Computed values

crystal; symmetry; case; functional; calculated band gap [eV]; experiment
iron(III) molybdate (Fe2Mo3O12); Pm; -; PBE+U; 2.19; -
2H-AlAuO2; P63/mmc; -; HSE06 hybrid DFT; 1.82; -
RbAu3S2; P-3m1; -; DD-r²SCANH with spin-orbit coupling; 2.58; -
calcite-type aluminium orthoborate; -; -; DD-r²SCANH; 10.21; -
Sc2Re2C3; C2/m; -; r2SCAN meta-GGA; 0.00; -
Li8PtO6; R-3; -; HSE06 hybrid DFT; 4.02; -
Li3TcO4; I-42m; -; HSE06 hybrid DFT; 2.93; -
rubidium tetrafluoroaurate(III) (RbAuF4); I4/mcm; -; DD-r²SCANH with spin-orbit coupling; 7.98; -
2H-WTe2; P63/mmc; sheet, 3 layers; HSE06@PBE; 1.32; WTe2 (1T' monolayer, Pmn21): band gap 0.06 eV (monolayer, film, doped, ARPES)
elemental rhodium (Rh); -; -; DFT (PBE); 0.00; band gap 0 eV (a metal, no gap)
rhombohedral barium metatitanate; R3m; uniaxial strain ε = +1.5% along [0001]; r2SCAN meta-GGA; 2.88; unstrained BaTiO3 (tetragonal, P4mm): band gap 3.26 eV (298 K)
B2PSb; R3m; +3% uniaxial strain along [0001], other dimensions held; PBE0@PBE; 1.42; -
B4O5F2; Pnma; -; DD-r²SCANH; 13.52; -
LiMg6GaO8; P4/mmm; uniaxial strain ε = +2% along [110]; HSE06@PBE; 4.04; -
Ge2TeSe; P21/m; -; HSE06 hybrid DFT; 1.00; -
Na2Pt3S4; Fmmm; -; HSE06 hybrid DFT; 1.49; -
Ir3Ag; P4/mmm; -; DFT (PBEsol); 0.00; -
theta-aluminum(III) oxide; -; -; HSE06 hybrid DFT; 6.58; band gap 7.4 eV (θ)
niccolite (nickel monoarsenide); -; (11-20) plane strained biaxially by +2%; DFT (PBE); 0.00; unstrained NiAs (niccolite, P63/mmc): band gap 0 eV (metallic, no gap)
NaZr2N3; Cm; -; r2SCAN meta-GGA; 1.29; -
La2AlGaO6; P4/mmm; 1:1 superlattice; GW (G0W0 from PBE); 4.72; -
Cs2NaAcI6; R-3; -; HSE06 with spin-orbit coupling; 4.46; -
HfZnP2; P3m1; -; HSE06 hybrid DFT; 0.00; -
hexagonal lanthanum sesquioxide; P-3m1; under 10 GPa pressure; PBEsol+D3(BJ); 3.71; La2O3 (P-3m1) at ambient pressure: band gap 6.0 eV